Calculated properties

Q: What does r2SCAN+rVV10 give for Mg<sub>3</sub>Hg<sub>2</sub>Se<sub>5</sub> in Imm2?
A: The ΔH<sub>f</sub> is -0.95 eV atom⁻¹.

Q: What does AM05 give for Ga<sub>8</sub>As<sub>5</sub>Sb<sub>3</sub> in Pmm2?
A: The calculated E<sub>LUMO</sub> − E<sub>HOMO</sub> is 0.000 eV.

Task: estimate the HSE06+SOC result for holes in BaAg<sub>2</sub>SiTe<sub>3</sub>Se in P1.
Answer: maximum S²σ/τ at room temperature 2.4 ×10¹⁰ W/(m K² s), maximum S²σ/τ at 600 K 6.5 ×10¹⁰ W/(m K² s) and maximum S²σ/τ at 900 K 12 ×10¹⁰ W/(m K² s)

Task: estimate the hybrid DFT (HSE06) result for Mn<sub>2</sub>SnO<sub>4</sub> in Imma.
Answer: calculated minimum direct energy gap 1.64 eV and calculated fundamental gap including spin–orbit effects 1.32 eV

Task: estimate the DFT (r2SCAN) result for LaMg<sub>2</sub>Ni<sub>9</sub> in R-3m.
Answer: average Bader volume of La 18.6 Å^3, average Bader volume of Mg 5.8 Å^3 and average Bader volume of Ni 14.5 Å^3

Q: What does r2SCAN+rVV10 shifted to the HSE06 gap give for C<sub>8</sub>H<sub>18</sub>N<sub>3</sub>OP in P-1?
A: The RI at 589 nm (38° from the c axis) is 1.59, the n(589 nm) at 29° from the a axis is 1.59 and the refractive index at 589 nm for light polarized at 26° to b is 1.62.

Q: What does DFT (r2SCAN) give for GaTi4N2S in P-6m2?
A: The n(Ga 4s) per atom summed over filled states is 1.2, the normalized first moment of the occupied Ga 4s projected density of states about E<sub>F</sub> is -6.34 eV, the n(Ga 4p) per atom summed over filled states is 2.3, the normalized first moment of the occupied Ga 4p projected density of states about E<sub>F</sub> is -2.83 eV, the n(Ti 3d) per atom summed over filled states is 2.7 and the normalized first moment of the occupied Ti 3d projected density of states about E<sub>F</sub> is -2.97 eV.

Q: What does DFT (r2SCAN) give for Ba3Au3Zn in C2/m?
A: The elastic constant C<sub>46</sub> is 1.9 GPa.

Q: What does r2SCAN+SOC give for electrons in Li<sub>4</sub>P<sub>2</sub>S<sub>6</sub> in P-3m1?
A: The thermopower at 900 K for a doping level of 1e+18 cm⁻³ is -717 uV/K, the thermopower at 900 K for a doping level of 1e+19 cm⁻³ is -519 uV/K, the thermopower at 900 K for a doping level of 1e+20 cm⁻³ is -323 uV/K and the thermopower at 900 K for a doping level of 1e+21 cm⁻³ is -138 uV/K.

Task: estimate the DFT (PBEsol) result for BaAgGa<sub>3</sub> in I4mm (+1.6% biaxial strain in the (001) plane).
Answer: wavenumber of the lowest-lying optical phonon at the Brillouin zone centre (negative if imaginary) 62.36 cm⁻¹

Task: estimate the DFT (r2SCAN) result for Li2CuCl3 in Imm2.
Answer: non-SOC r2SCAN band gap 2.72 eV

Task: estimate the DFT (r2SCAN) result for CrFe<sub>2</sub>PtN in P4/mmm (remark: metallic, and in good metals electrons carry most of the heat).
Answer: B/G 2.63, longitudinal sound velocity v<sub>L</sub> 5.12 km s⁻¹, transverse elastic wave velocity v<sub>t</sub> 2.57 km s⁻¹, average acoustic velocity 2.89 km s⁻¹, Debye temp. 377 K and lower limit of lattice thermal conductivity 1.1 W m⁻¹ K⁻¹

Task: estimate the r2SCAN+rVV10 result for I41md NbP(101) on R-3c CaCO3(21-34).
Answer: shortest film–substrate distance 2.13 Å and interfacial dipole energy 1.15 eV

Task: estimate the r2SCAN+rVV10 result for Cs<sub>2</sub>KTaPo<sub>4</sub> in I-42m.
Answer: volume 45.8 Å3/atom

Task: estimate the r2SCAN+SOC result for holes in Y6WO12 in R-3.
Answer: thermopower at 900 K for a doping level of 1e+18 cm⁻³ 846 uV/K, thermopower at 900 K for a doping level of 1e+19 cm⁻³ 648 uV/K, thermopower at 900 K for a doping level of 1e+20 cm⁻³ 450 uV/K and thermopower at 900 K for a doping level of 1e+21 cm⁻³ 250 uV/K

Q: What does SevenNet-l3i5 (machine-learned potential) give for Ta<sub>2</sub>HfNbC<sub>2</sub> in P-1?
A: The ΔH<sub>f</sub> is -0.63 eV atom⁻¹.

Q: What does r2SCAN+rVV10 give for sodium peroxide (0001) [P-62m] on magnesium heptaboride (001) [Imma]?
A: The interfacial work of separation is 3.67 J/m^2, the shortest film–substrate distance is 1.36 Å and the interfacial dipole energy is -2.51 eV.

Task: estimate the DFT (r2SCAN) result for Ta<sub>2</sub>V<sub>4</sub>C<sub>3</sub>As<sub>3</sub> in C2/c.
Answer: N(E<sub>F</sub>) 0.46 per eV per atom

Q: What does hybrid DFT (HSE06) give for BeNiPdO<sub>4</sub> in Imma?
A: The largest sphere-integrated Ni moment magnitude is 1.70 Bohr magnetons.

Task: estimate the DFT (r2SCAN) result for Zr<sub>2</sub>TiNi<sub>4</sub>As<sub>4</sub> in Pm.
Answer: Zr 4d contribution to N(E<sub>F</sub>) in states per eV per Zr atom 0.26, Ti 3d contribution to N(E<sub>F</sub>) in states per eV per Ti atom 0.43, Ni 3d contribution to N(E<sub>F</sub>) in states per eV per Ni atom 0.19, As 4s contribution to N(E<sub>F</sub>) in states per eV per As atom 0.006 and As 4p contribution to N(E<sub>F</sub>) in states per eV per As atom 0.070

Task: estimate the r2SCAN+rVV10 result for PtS2Cl2 in C2/m.
Answer: shear modulus 24.7 GPa, modulus of elasticity 61.5 GPa, Poisson's ratio 0.24, crystal density 5.29 g/cm3, incompressibility K 29.2 GPa and universal anisotropy index A^U 5.1

Q: What does DFT (r2SCAN) give for Mg6AuIn in P-6m2?
A: The EFG tensor eigenvalue V<sub>zz</sub> for In is -2.39 ×10²¹ V/m², the η of the EFG at In is 0.00, the size of the In NMR quadrupolar coupling C<sub>Q</sub> is 44.7 MHz and the highest-frequency In NQR line is 7.45 MHz.

Q: What does r2SCAN+rVV10 give for C<sub>24</sub>H<sub>20</sub>Cl<sub>2</sub>CuN<sub>4</sub>O<sub>4</sub> in P-1?
A: The d<sub>NN</sub>(H–O) is 0.98 Å, the d<sub>NN</sub>(H–C) is 1.08 Å, the d<sub>NN</sub>(N–O) is 1.32 Å, the d<sub>NN</sub>(N–C) is 1.33 Å, the shortest C–C bond length is 1.35 Å and the d<sub>NN</sub>(Cu–O) is 1.92 Å.

Task: estimate the hybrid DFT (HSE06) result for Sc2(SO4)3 in R-3.
Answer: calculated minimum direct energy gap 6.71 eV

Task: estimate the hybrid DFT (HSE06) result for Li<sub>2</sub>O<sub>2</sub> in P-62m.
Answer: calculated band-gap energy 4.23 eV
When Li2O2 (P63/mmc) is measured, the optical gap is 3.0 eV (powder, 295 K, UV/Vis diffuse reflectance).

Q: What does DFT (r2SCAN) give for Mg<sub>2</sub>RhCu<sub>3</sub> in R-3m?
A: The ΔH<sub>f</sub> is -0.22 eV atom⁻¹.

Q: What does DFT (r2SCAN) give for CuTa2O6 in P-1 (remark: not the ground state)?
A: The volume is 12.4 Å3/atom.

Task: estimate the DFT (r2SCAN) result for InGaO2 in R-3m.
Answer: r2SCAN BTE mean free path Λ<sub>50</sub> at 50% thermal conductivity accumulation at room temperature 40.3 nm and r2SCAN BTE 4ph share of heat-carrying phonon scattering at room temperature 7.1 %

Task: estimate the r2SCAN+rVV10 result for SmAg(C2O4)(SO4)·2H2O in P21/c.
Answer: ⟨q<sub>Bader</sub>⟩(Ag) 0.74 e, ⟨q<sub>Bader</sub>⟩(Sm) 2.35 e, ⟨q<sub>Bader</sub>⟩(H) 0.64 e, ⟨q<sub>Bader</sub>⟩(C) 1.76 e, ⟨q<sub>Bader</sub>⟩(S) 4.09 e and ⟨q<sub>Bader</sub>⟩(O) -1.33 e

Task: estimate the r2SCAN+rVV10 result for Ba8Bi5Sb in I-4.
Answer: Ba 5d contribution to N(E<sub>F</sub>) in states per eV per Ba atom 0.39, Bi 6s contribution to N(E<sub>F</sub>) in states per eV per Bi atom 0.009, Bi 6p contribution to N(E<sub>F</sub>) in states per eV per Bi atom 1.92, Sb 5s contribution to N(E<sub>F</sub>) in states per eV per Sb atom 0.011 and Sb 5p contribution to N(E<sub>F</sub>) in states per eV per Sb atom 1.32

Task: estimate the r2SCAN+rVV10 result for amorphous Al47Si33Hf20 oxide (remark: a learned potential made the glass; this method failed its lab check; its conductivities tend to be low).
Answer: κ<sub>AF</sub>(100 K) 0.375 W m⁻¹ K⁻¹, κ<sub>AF</sub>(150 K) 0.558 W m⁻¹ K⁻¹, κ<sub>AF</sub>(200 K) 0.697 W m⁻¹ K⁻¹, κ<sub>AF</sub>(250 K) 0.801 W m⁻¹ K⁻¹, κ<sub>AF</sub>(400 K) 0.981 W m⁻¹ K⁻¹ and κ<sub>AF</sub>(500 K) 1.04 W m⁻¹ K⁻¹

Task: estimate the hybrid DFT (HSE06) result for Mn<sub>3</sub>O<sub>4</sub>F<sub>2</sub> in P-1.
Answer: largest sphere-integrated Mn moment magnitude 3.39 Bohr magnetons